DFT results

* HfScSb (space group P4/nmm, No. 129): r²SCAN intrinsic resistivity at 300 K 44.5 micro-ohm cm
* W3Mg2Cs2O12 (space group P213, No. 198): HSE calculated E_g^dir 6.40 eV, calculated band gap with SOC 6.38 eV
* Na3TlY2O6 (space group C2/m): r²SCAN 6s orbital population per Tl atom (occupied states) 0.9, occupied Tl 6s band centre relative to the VBM -5.04 eV, 6p orbital population per Tl atom (occupied states) 0.8, occupied Tl 6p band centre relative to the VBM -2.35 eV, 4d orbital population per Y atom (occupied states) 1.2, occupied Y 4d band centre relative to the VBM -1.92 eV
* SiCNF3 (space group R3m, No. 160): r2SCAN+D4 bulk modulus B 23 GPa
* Ga3IrCa (space group Pm-3m, No. 221), (110) slab: the study of adsorption in HSE06 (starting from r2SCAN's structures) adsorption energy E_ads of S at the HSE06 level -1.965 eV
* C22H29BO4 (space group P1, No. 1): r2SCAN+rVV10 shifted to the HSE06 gap direct optical absorption onset E_onset at 1 μm⁻¹ 4.05 eV, calculated absorption edge offset above E_g 0.01 eV, direct optical absorption onset E_onset at 10 μm⁻¹ 4.07 eV, α_dir(589 nm) 0.00 per μm, maximum theoretical PV efficiency for a 0.5-micrometer-thick absorber (direct absorption only) 0.0 %
* beta′-AgZn (space group Pm-3m): r²SCAN 450 nm reflectance 57 %, 550 nm reflectance 52 %, 633 nm reflectance 89 %, 650 nm reflectance 92 %
* CuCrSrAs2 (space group I-4m2, No. 119): r²SCAN net spin moment 0.60 μ_B/atom
* AlRu10Nb5B4 (space group P4/m, No. 83): r²SCAN interband contribution to ε_2 at 0.5 eV 30, interband contribution to ε_2 at 0.75 eV 13, interband contribution to ε_2 at 1 eV 11, interband contribution to ε_2 at 1.25 eV 16, interband contribution to ε_2 at 1.5 eV 23, interband contribution to ε_2 at 2 eV 29
* Sr2ZnSbAs (space group Cmc21): r²SCAN Kurtz–Perry effective second-harmonic generation coefficient d_KP 17.1 pm/V, max. d_SHG (all polarizations parallel) 30.4 pm/V, Miller's ratio 0.032 pm/V
* ZnHg2CdTe2S2 (space group Cm, No. 8): r²SCAN (remark: doubtful: the gap is so narrow that the bands may be inverted) hole effective mass (harmonic mean over directions) 0.095 m_0
* ZnTeO3 (space group P21/c, No. 14): r2SCAN shifted to the HSE06 gap direct optical absorption onset E_onset at 1 μm⁻¹ 3.79 eV, calculated absorption edge offset above E_g 0.04 eV, direct optical absorption onset E_onset at 10 μm⁻¹ 4.78 eV, α_dir(589 nm) 0.00 per μm, maximum theoretical PV efficiency for a 0.5-micrometer-thick absorber (direct absorption only) 0.3 %
* PbMg2Se2Te (space group Immm), +0.75% uniaxial strain along [001]: GLLB-SC hole effective mass (harmonic mean over directions) 0.163 m_0
* B3P2Sb (space group P3m1, No. 156), -1% biaxial strain in the (0001) plane: r²SCAN a 3.349 angstrom, length of lattice vector c 8.339 angstrom, density ρ 4.431 g cm⁻³, nearest-neighbor distance averaged over all atoms 1.988 angstrom, smallest first-neighbour distance of phosphorus 1.915 angstrom, maximum distance from P to its first-shell neighbors 2.035 angstrom
* RuNaRbO3 (space group C2/c, No. 15), Ru-99 Mossbauer data: r²SCAN chemical isomer shift of Ru relative to ruthenium metal -0.23 mm/s, eQV_zz(Ru) -2.31 mm/s, principal component of the electric field gradient at the ruthenium site -29.9 ×10²¹ V/m², EFG asymmetry (Ru) 0.16
* SrH4O2I2 (space group C2/m, No. 12), tellurium replacing iodine (TeI), 1 in 6: GGA-PBEsol total spin moment m_s of the cell 1 Bohr magnetons, maximum site-projected spin moment 0.441 Bohr magnetons
* GaCuSeS (space group I212121, No. 24): perturbation theory (r2SCAN) electronic contribution to the dielectric constant as entered in AMSET 8.4
* Zn4CsAs3 (space group P4/mmm, No. 123): r2SCAN+rVV10 mean atomic volume 22.7 Å^3/atom; vs measured: volume 23.08 Å³/atom (200 K, diffraction)
* SnScCuS3 (space group Cmc21, No. 36): r2SCAN with spin–orbit coupling r2SCAN+SOC band gap 1.30 eV
* ZnSe/GaAsP (P fraction 0.125) interface, strained to GaAs0.875P0.125 (110): HSE06 with spin–orbit coupling band offset VBM(ZnSe) − VBM(GaAs0.875P0.125) -0.874 eV, calculated energy gap of ZnSe 2.330 eV, calculated energy gap of GaAs0.875P0.125 1.467 eV
* V5Te8 (space group C2/m): r2SCAN+rVV10 (remark: metallic, and in good metals electrons carry most of the heat) ratio of bulk to shear moduli (K/G) 1.55, compressional wave velocity 3.91 km s⁻¹, transverse elastic wave velocity v_t 2.30 km s⁻¹, v_m 2.55 km s⁻¹, Debye temperature 260 K, amorphous limit of the lattice thermal conductivity 0.56 W/(m·K)
* InHg10Ba3 (space group Immm, No. 71): r²SCAN resistivity–mean free path product along the worst axis 37.0 ×10⁻¹⁶ Ω m²
* NiBa2C2 (space group P-3m1, No. 164): r²SCAN absorption cross section per particle volume (C_abs/V) for a small sphere immersed in water, 400 to 700 nm 20 μm²/μm³, absorption cross section per particle volume (C_abs/V) for a small sphere immersed in water, 700 to 1350 nm 7.8 μm²/μm³
* HfAuGa (space group P-6m2): r²SCAN absorption cross section per particle volume (C_abs/V) for a small sphere immersed in water, 400 to 700 nm 11 μm²/μm³, absorption cross section per particle volume (C_abs/V) for a small sphere immersed in water, 700 to 1350 nm 3.3 μm²/μm³
* V2Tb5O12 (space group P-1, No. 2): HSE (remark: 4f levels left out) calculated E_g^dir 1.73 eV
* Mg4Ir7Sb6 (space group Im-3m): r²SCAN absorption cross section per particle volume (C_abs/V) for a small sphere immersed in water, 400 to 700 nm 11 μm²/μm³, absorption cross section per particle volume (C_abs/V) for a small sphere immersed in water, 700 to 1350 nm 4.3 μm²/μm³
* AlCuNi2 (space group Pmmm, No. 47): GGA-PBEsol bulk modulus B 184 GPa
* RhNi3Y4 (space group Pmm2, No. 25): r²SCAN principal component of the electric field gradient at the rhodium site 4.83 ×10²¹ V/m², EFG asymmetry (Rh) 0.08
* Ir6NbTi5 (space group Immm, No. 71), (010) slab, 10.5 Å film: LDA density of states within about 0.2 eV of the Fermi energy 0.616 states/eV per atom
* Si2S3 (space group Pnma): r2SCAN+rVV10 mean atomic volume 19.6 Å^3/atom
* ThK2O3 (space group C2/m, No. 12): r²SCAN density of states effective mass for electrons 0.51 m_0, electron effective density of states (Nc) at 300 K 9.2e+18 cm⁻³, ΔE to next CB 1.08 eV, effective mass of a hole (m*_h) 7.2 m_0, hole density-of-states effective mass 11 m_0, effective DOS N_v (T = 300 K) 9.3e+20 cm⁻³
* Mg3Hf2ZrN6 (space group C2/m), electrons: r2SCAN with spin–orbit coupling maximum PF/τ at 300 K 11 ×10¹⁰ W/(m K² s), maximum PF/τ at 600 K 30 ×10¹⁰ W/(m K² s), maximum PF/τ at 900 K 54 ×10¹⁰ W/(m K² s)